With r²SCAN, we obtain for chalcopyrite MgGeAs₂ a volume at 300 K of 24.82 Å³/atom, a density at 300 K of 4.13 g/cm³, a static bulk modulus of 59 GPa, a bulk modulus at 0 K of 58 GPa, a bulk modulus at 300 K of 58 GPa and a heat capacity at constant pressure at 300 K of 92.4 J/(mol K). With r²SCAN, we obtain for zinc-blende BeS a volume at 300 K of 14.62 Å³/atom, a density at 300 K of 2.33 g/cm³, a static bulk modulus of 98 GPa, a bulk modulus at 0 K of 94 GPa, a bulk modulus at 300 K of 94 GPa and a heat capacity at constant pressure at 300 K of 36.6 J/(mol K). As measured, it has a density of 2.37 g/cm³ (cubic, theoretical density), a bulk modulus of 105 GPa and a heat capacity of 34 J/(mol K) (298 K). Calculations on ordered Mg₀.₁₂₅Zn₀.₈₇₅Se (F4̄3m, cubic) with r²SCAN yield a volume at 300 K of 23.36 Å³/atom, a density at 300 K of 4.95 g/cm³, a static bulk modulus of 63 GPa, a bulk modulus at 0 K of 62 GPa, a bulk modulus at 300 K of 61 GPa and a heat capacity at constant pressure at 300 K of 47.4 J/(mol K). With r²SCAN+rVV10, we obtain for wurtzite InSb a volume at 300 K of 34.84 Å³/atom, a density at 300 K of 5.64 g/cm³, a static bulk modulus of 46 GPa, a bulk modulus at 0 K of 45 GPa, a bulk modulus at 300 K of 45 GPa and a heat capacity at constant pressure at 300 K of 48.4 J/(mol K). When InSb (F-43m) is measured, the volume is 33.98 Å³/atom (diffraction), the density is 5.8 g/cm³ and the heat capacity is 49.2 J/(mol K). When InSb (zincblende, F-43m) is measured, the bulk modulus is 47 GPa.